Sr3GaAl3 in C2/m, no. 12 by DFT-r2SCAN → volume 29 Å³/atom
ScRhAu2 in I4/mmm by DFT-r2SCAN → volume 17 Å³/atom
TiFe2Pb in Fm-3m by DFT-PBEsol → volume 14 Å³/atom
LTON in P21, no. 4 by DFT-r2SCAN → volume 12 Å³/atom
K2GeS6O21 in P-3, no. 147 by DFT-r2SCAN → volume 15 Å³/atom
NaSrGd2Y3O5Cl6 in Cm, no. 8 by DFT-HSE06 → volume 22 Å³/atom
ScHfNi2 in Cmmm by DFT-HSE06 → volume 16 Å³/atom
zirconium monotelluride in Fm-3m, no. 225 by PET-OMAD-S (machine-learned potential) → volume 24 Å³/atom [expt.: ZrTe (P-6m2): volume 23.68 Å³/atom (diffraction)]
Ba2RhPtSn4 in Amm2, no. 38 by DFT-r2SCAN → volume 27 Å³/atom
HgAs2 in P-3m1, no. 164 by DFT (LDA) → volume 22 Å³/atom
ordered Ti3ZnAl0.5In1.5 in I4mm, no. 107 by HSE12s → volume 17 Å³/atom
Y8As3PS4 in R-3m by DFT-r2SCAN → volume 23 Å³/atom
FeCo6Ge in P-6m2 by DFT-r2SCAN → volume 11 Å³/atom
thorium tritelluride in P21/m, no. 11 by r2SCAN+D4 → volume 36 Å³/atom
cubic scandium(III) nitride by B3LYP → volume 12 Å³/atom [expt.: volume 11.46 Å³/atom (diffraction)]
Pa3Hg in P4/mmm, no. 123 by DFT-r2SCAN → volume 24 Å³/atom
saltonseaite (K3NaMnCl6) by r2SCAN+U+rVV10 → volume 26 Å³/atom [expt.: volume 26.80 Å³/atom (diffraction)]
Y3ZrN4 in Cmmm by DFT-r2SCAN → volume 14 Å³/atom
La6Te3SeS2 in C2/m, no. 12 by r2SCAN+rVV10 → volume 30 Å³/atom
perovskite bismuth indate in Pna21, no. 33 by DFT-r2SCAN → volume 14 Å³/atom [expt.: volume 13.99 Å³/atom (diffraction)]
Ag2Ga2SSe3 in C2, +1.6% biaxial strain in the (001) plane by DFT-PBEsol → volume 24 Å³/atom
La12GaSi5 in Immm by DFT-r2SCAN → volume 30 Å³/atom
H3PO4 in P21/c by PBE0 → volume 11 Å³/atom [expt.: volume 9.80 Å³/atom (293 K, diffraction)]
NaH6TeO6F in R3 by r2SCAN+rVV10 → volume 9 Å³/atom